Computed values

| Formula | Space group | System | Method | Remark | Result | lab value |
|---|---|---|---|---|---|---|
| Er2TbSmN4 | P2/m, No. 10 | - | r²SCAN shifted to the HSE06 gap | - | refractive index at 589 nm (nearly perpendicular to the ab plane) 2.87; refractive index at 589 nm (at 5° from a) 2.88; refractive index at 589 nm (along b) 2.88 | - |
| Ga6PdCa | P4/mmm, No. 123 | cell parameters taken from CaPdAl6 | HSE06 | - | lowest optical phonon at the zone centre (negative if imaginary) 61.77 cm⁻¹ | - |
| NH4SmHP3O10 | P-1, No. 2 | - | r²SCAN+rVV10 | - | bulk modulus 48 GPa | - |
| Sc2HfS4 | Cmmm | - | HSE06 | - | lowest optical phonon at the zone centre (negative if imaginary) 101.2 cm⁻¹ | - |
| Al2Ga3Sc | Cmmm, No. 65 | - | r2SCAN | - | volume 17 Å³/atom | - |
| InAu2Tb2 | P4/mbm, No. 127 | - | r2SCAN | - | superconducting gap without 4f moments 0.15 meV; gap spread without 4f moments 96 %; London penetration depth without 4f moments 65 nm; coherence length without 4f moments 370 nm; Sommerfeld coefficient with phonon enhancement 13 mJ/(K² mol of formula units); states of both spins at Fermi level 0.69 per eV per atom | - |
| Mg2Cu4SiGeSe7S | Pm, No. 6 | - | SCAN | doubtful: it includes the strain energy of another functional's geometry | energy of mixing from Cu4Mg2SiGeS8 and Cu4Mg2SiGeSe8 in the Amm2 structure 0.595 meV/atom | - |
| CaNi4P2 | P42/mnm | - | r2SCAN | - | volume 13 Å³/atom | - |
| RhOsSc2 | Fm-3m, No. 225 | - | r2SCAN | - | energy of formation -0.7 eV/atom | - |
| amorphous ZrO2 | - | Re on Zr's site, mean over sites | HSE06 | this method failed its lab check; a learned potential made the glass | effective correlation energy U (charge +2) 0.88 eV; effective correlation energy U (charge +1) 0.45 eV; effective correlation energy U (charge 0) 1.02 eV | - |
| NiMoTi2 | Fm-3m, No. 225 | - | PBEsol | - | volume 14 Å³/atom | - |
| SnRu2P | Pmmn, No. 59 | - | r2SCAN | - | field gradient Vzz (Ru) 5.66 ×10²¹ V/m²; field gradient's asymmetry (Ru) 0.54; quadrupole coupling size (Ru) 62.9 MHz; highest NQR line (Ru) 18.0 MHz; field gradient Vzz (Sn) -16.7 ×10²¹ V/m²; field gradient's asymmetry (Sn) 0.12 | - |
| Bi2Sb2SSeTe4 | Cm, No. 8 | - | HSE06+D3(BJ) | - | calculated band gap 0.8 eV | - |
| As2Te3 | Ia-3 | - | HSE06 | - | calculated band gap 1.0 eV | As2Te3 (C2/m): band gap 1.0 eV (298 K) |
| Co2B | I4/mcm, No. 140 | - | AM05 | - | density of states within about 0.2 eV of the Fermi level 1.059 states/eV per atom; spin polarisation near the Fermi level -51.23 %; largest spin moment on one atom 0.989 μB | ordered moment 0.81 μB (single crystal, for Co, magnetometry) |
| AuAgY | P4/nmm, No. 129 | - | r2SCAN | - | plasma frequency 4.30 eV; rms Fermi velocity 6.69 ×10⁵ m/s; resistivity times mean free path 18.8 ×10⁻¹⁶ Ω m²; lowest plasma frequency 3.83 eV; highest plasma frequency 4.51 eV; resistivity times mean free path along best axis 16.9 ×10⁻¹⁶ Ω m² | - |
| BaSi2O5 | Pnma | interstitial H | DD-RSH-CAM | - | transition level above valence band (+1/-1) 6.36 eV; transition level below conduction band (+1/-1) 2.78 eV | - |
| Ce2SnO2 | I4/mmm | - | r2SCAN | - | log moment slope with log volume 1.23; hydrostatic bulk modulus 57.9 GPa | - |
| Fe4LaSb12 | Im-3, No. 204 | - | r²SCAN+rVV10 | - | volume 22 Å³/atom | - |
| Cd3MgRbSb3 | Pmm2, No. 25 | - | r²SCAN+rVV10 | - | quadrupole coupling size (Mg) 5.19 MHz; highest NQR line (Mg) 1.45 MHz | - |
| Rb3CuF5 | P4/mbm | - | r²SCAN + spin-orbit coupling | - | orbital moments (spins along c, Cu) 0.025 μB; orbital moments (spins along a, Cu) 0.053 μB | - |
| MoCoP | P-62m | - | r2SCAN | - | field gradient Vzz (Mo) -9.62 ×10²¹ V/m²; field gradient's asymmetry (Mo) 0.37; quadrupole coupling size (Mo) 5.12 MHz; highest NQR line (Mo) 1.50 MHz; field gradient Vzz (Co) 1.01 ×10²¹ V/m²; field gradient's asymmetry (Co) 0.29 | - |
| Na2UV2O6 | C2/m | - | r²SCAN+U | - | mean electron mass 2.50 m_e | - |
| TaK3Te3S | R3m, No. 160 | - | r²SCAN+rVV10 | - | calculated least direct gap 1.56 eV; calculated band gap with spin-orbit coupling 1.47 eV | - |